Tl(0001)/LaAlO3(10−14)
functional: r²SCAN+rVV10
separation between the metal and substrate slabs: 2.46 angstrom

C1 Cu1 Mg1 Ni2 (space group No. 123)
functional: r²SCAN
minimum optical phonon frequency ω_min at the Γ point (imaginary modes negative): 120.0 cm-1

Ag3 Cl8 Na4 (space group No. 12)
functional: HSE06
max abs(m) in Ag atomic spheres: 0.16 Bohr magnetons

Fe1 Ga2 Si1 (space group No. 194)
functional: HISS
minimum optical phonon frequency ω_min at the Γ point (imaginary modes negative): 107.2 cm-1

Ge1 Si1 Te3 (space group No. 162)
functional: r²SCAN+rVV10
Te 5p PDOS per atom integrated over occupied states: 4.1
normalized first moment of the occupied Te 5p projected density of states about E_F: -2.57 eV

WPt3 (space group P4/mmm)
functional: r²SCAN
V/N: 15.3 Å^3/atom

Ac1 H1 N2 Re1 (space group No. 123)
functional: r²SCAN
density of states at the Fermi level with spin-orbit coupling: 0.24 per eV per atom

Br1 Ca2 Cl1 F2 (space group No. 99)
functional: r²SCAN+rVV10
Ca–F nearest-neighbor distance: 2.31 angstrom
Ca–Cl nearest-neighbor distance: 2.92 angstrom
Ca–Br nearest-neighbor distance: 3.05 angstrom

ilmenite-type CoTiO3
functional: MS2
V/N: 10.2 Å^3/atom
measured: volume 10.27 Å³/atom (diffraction)

PtGa2 on InAlAs2(110)
functional: r²SCAN
interface energy per unit area: 0.73 J m-2

As2 Pt1 Si3 (space group No. 1)
functional: r²SCAN
maximum polar-mode LO frequency ω_LO: 465 cm-1

O1 P1 Y1 Zn1 (space group No. 166), Zn-site vanadium, at the allowed chemical potentials that minimize its formation energy
functional: r²SCAN with HSE06 band edges
E_f(q = +2, E_F = E_VBM): 0.42 eV
E_f(q = +1, E_F = E_VBM): 0.43 eV
E_f(q = 0, E_F = E_VBM): 1.23 eV
E_f(q = -1, E_F = E_VBM): 2.69 eV
E_f(q = -2, E_F = E_VBM): 4.50 eV

Mg2Ir2AgZn5 (space group P4/mbm)
functional: r²SCAN
spectral extent of optical hyperbolicity: 0.00 eV
mean imaginary part of the interband dielectric function from 800 to 2500 nm: 53

In0.6875Ga0.3125As/Al0.6875Ga0.3125As0.3125Sb0.6875 on InAs0.4375P0.5625(110)
functional: HSE06+SOC
ΔE_c (Al0.6875Ga0.3125As0.3125Sb0.6875 relative to In0.6875Ga0.3125As): 1.226 eV
ΔE_v (In0.6875Ga0.3125As relative to Al0.6875Ga0.3125As0.3125Sb0.6875): -0.220 eV
computed E_g(In0.6875Ga0.3125As): 0.412 eV
computed E_g(Al0.6875Ga0.3125As0.3125Sb0.6875): 1.418 eV

Ag15 Al7 Ga8 La1 Li1 Se32 (space group No. 1)
functional: HSEsol
V/N: 24.4 Å^3/atom

Mo1 Si2 Ti2 (space group No. 127)
functional: PBEsol
E_form: -0.79 eV atom⁻¹

ferroelectric LiNbO3 (space group No. 161), Nb-site Y
functional: DD-RSH-CAM
remark: further charges may be stable
trap level E_t − E_v (4+/2+): 1.90 eV
trap depth E_c − E_t (4+/2+): 4.30 eV
trap level E_t − E_v (2+/2-): 2.20 eV
trap depth E_c − E_t (2+/2-): 4.01 eV

Au1 Nd1 Pb1 (space group No. 194)
functional: HSE06
remark: 4f levels left out
computed E_gap: 0.00 eV

Cd1 Mg1 S1 Se1 (space group No. 6)
functional: PBEsol
v_t (polycrystal): 1.977 km/s
Debye temperature from elastic wave velocities: 225.8 K

As2 Co1 Pd1 Zr4 (space group No. 6)
functional: r²SCAN
ρλ along the worst axis: 34.3 ×10⁻¹⁶ Ω m²

O6 Sc1 Y3 (space group No. 36), O-site Cl, 8b (0.16, 0.01, 0.27)
functional: r²SCAN with HSE06 band edges
remark: further charges may be stable
emission linewidth at 300 K for hole capture by the 0 charge state: 0.63 eV

CuPd(110)/CaF2(110)
functional: r²SCAN+rVV10
remark: this method failed a lab check: a work of adhesion's change between two substrates
work of separation (WoS): 0.61 J m-2
work of adhesion (limited to the metal's work of cohesion): 0.61 J m-2
wetting angle: 133 °

Ga6 Hf1 Pt1 (space group No. 166)
functional: r²SCAN
ε_2^inter(3 eV): 20
ε_2^inter(5 eV): 7.9

P2 Rb1 S6 Sb1 (space group No. 4)
functional: r²SCAN+rVV10 shifted to the HSE06 gap
zero-frequency electronic refractive index: 2.42
high-frequency dielectric constant: 5.85
index of refraction at 589 nm: 2.57
zero-frequency electronic birefringence Δn(0): 0.174
birefringence (λ = 589 nm): 0.199
Abbe value: 12